Simulation summary

CdCl2-type cadmium dibromide, +2.4% biaxial (0001) strain at constant perpendicular cell length
functional: rev-vdW-DF2
ΔE vs. the undeformed cell: 5.593 meV per atom
average in-plane stress (tensile positive): 1.434 GPa

B2 cobalt monoaluminide (Pm-3m, no. 221)
functional: revTPSS
electronic density of states near the Fermi level (within about 0.2 eV): 0.389 states/eV per atom
maximum site-projected spin moment: 0.000 Bohr magnetons

cubic vanadium(II) oxide (Pm-3m, no. 221), double counting: following, kelvin: 600
functional: PBEsol+DMFT at 600 K
spectral weight on magnetic ions normalised to the total at the poorer edge of the DMFT energy gap, assigned 0 if there is no gap or a broad band sets it: 0.0 %

TiMo3 (Cmmm)
functional: DFT (r2SCAN)
electronic density of states near the Fermi level (within about 0.2 eV): 0.823 states/eV per atom
average v_F: 4.617 10⁵ m/s

SbAl (Pmmn)
functional: DFT-PBEsol
bulk resistivity at room temperature: 31.2 uOhm cm

ReGe2 (I4/mmm)
functional: DFT (r2SCAN)
average volume per atom: 14.8 Å^3/atom

trigonal ZnC8 (P-3m1, no. 164)
functional: r²SCAN+rVV10
calculated density: 3.04 g/cm^3
energy of cohesion: 7.00 eV per atom
N(E_F): 0.059 per eV per atom

NaCl-type calcium monoselenide
functional: DFT-PBEsol
unit-cell edge length a: 5.868 Å
calculated density: 3.913 g/cm^3
average nearest-neighbor distance: 2.934 Å
avg. distance from Se to its 6 NNs: 2.934 Å
measured: a = 5.932 Å (powder, X-ray diffraction), density 3.806 g/cm³